We ran r2SCAN meta-GGA on tetragonal V$_5$As$_4$ (100) (I4/m, no. 87) (As-terminated, with V beneath) and found that its mean tensile surface stress (τ$_{11}$ + τ$_{22}$)/2 is -0.1 N/m. When hexagonal LiBeSb (P6$_3$mc, no. 186) is calculated with HSE06 + spin-orbit coupling, the undoped thermopower at 600 K with ∇T along a is -368 uV/K, the undoped thermopower at 900 K with ∇T along a is -268 uV/K, the intrinsic Seebeck coefficient along the c axis at 600 K is 778 uV/K and the intrinsic Seebeck coefficient along the c axis at 900 K is 507 uV/K. When Cu2ZnHfS4 (P-42m) is calculated with DFT (PBEsol), the heat of formation is -0.8 eV/atom. We ran optB88-vdW on orthorhombic Ca$_2$Fe$_2$O$_5$ (Pnma, no. 62) and found that its lattice parameter along the a axis is 5.452 Å, its cell length b is 14.735 Å and its lattice parameter c is 5.544 Å. Experiment gives it a = 5.425, b = 14.784, c = 5.593 Å (300 K, diffraction, on the paper's own axes). When orthorhombic Zr$_3$Ni (Pnma, no. 62) is calculated with r2SCAN meta-GGA, the unscreened plasma energy of the conduction electrons is 1.59 eV, the lowest unscreened intraband plasma energy over electric-field directions is 1.36 eV, the lowest-energy plasmon is 16.36 eV, the plasmonic quality factor −ε$_1$/ε$_2$ at 633 nm is 0.06, the solar absorptance α$_s$ (opaque) is 39 % and the luminous transmittance T$_{lum}$ for a 10 nm thin film is 20 %. When orthorhombic Co$_5$Zn$_3$ (Cmmm, no. 65) is calculated with r2SCAN meta-GGA, the density of electronic states at ε$_F$ is 0.45 per eV per atom. We ran RS-DDH on cubic RbAu (Fm$\bar{3}$m, no. 225) and found that its calculated band gap is 3.5 eV. When tetragonal Li$_2$SrTa$_2$O$_7$ (I4/mmm, no. 139) is calculated with HSE06 hybrid DFT, the calculated direct band gap is 4.16 eV, the calculated E$_{gap}$ with SO coupling is 3.68 eV and the calculated minimum direct band gap with spin-orbit coupling is 4.09 eV. As measured, it has a band gap of 3.9 eV (powder, diffuse reflectance). As measured, Li2SrTa2O7 (Cmcm) has an optical gap of 3.9 eV (roughly, at an unstated temperature, by diffuse reflectance, on a powder). When tetragonal BaNd$_2$CoS$_5$ (I4/mcm, no. 140) is calculated with r2SCAN meta-GGA, the highest spin magnetic moment μ$_{spin}$ in any atom-centred sphere with 4f moments left out is 2.26 μ_B. We ran r2SCAN meta-GGA on hexagonal Au$_7$Ga$_3$ (P6$_3$mc, no. 186) and found that its volume-normalised absorption cross-section of a small spherical particle in water over 400–700 nm is 15 μm²/μm³ and its volume-normalised absorption cross-section of a small spherical particle in water over 700–1350 nm is 3.4 μm²/μm³. When monoclinic Hf$_2$V$_2$O$_8$(SO$_4$) (Cc, no. 9) is calculated with r2SCAN meta-GGA, the effective electron mass in the c direction is 1.1 mₑ and the electron effective mass along b is 1.7 mₑ. We ran DFT (PBEsol) on LuSc3C2F4 (Cm) and found that its heat of formation is -2.5 eV/atom. When ScMgNiCu (F-43m) is calculated with r2SCAN meta-GGA, the real part of the dielectric constant at a wavelength of 633 nm is -5.3 and the ε$_2$ at 633 nm is 9.3. We ran r2SCAN+rVV10 with HSE06 band edges on the carbon(0001) (P6$_3$/mmc)/rubidium hydride (100) (Fm$\bar{3}$m) interface (remark: this method failed a lab check: a barrier's change between two metals on one substrate) and found that its E$_c$ − E$_F$ at the interface is 3.38 eV and its E$_F$ − E$_v$ at the interface is 0.52 eV. We ran r2SCAN+rVV10 on Fm-3m Ar(100) on P4/mbm RbAlF4(001) and found that its work of separation W$_{sep}$ is 0.0632 J/m^2, its shortest distance across the interface is 3.88 Å and its interface dipole potential is -0.0160 eV. We ran r2SCAN meta-GGA on rhombohedral RaCa$_6$O(PO$_4$)$_4$ (R$\bar{3}$m, no. 166) and found that its average atomic basin volume of radium from Bader analysis is 26.7 Å³, its average atomic basin volume of calcium from Bader analysis is 11.7 Å³, its average atomic basin volume of phosphorus from Bader analysis is 2.8 Å³ and its average atomic basin volume of oxygen from Bader analysis is 15.3 Å³.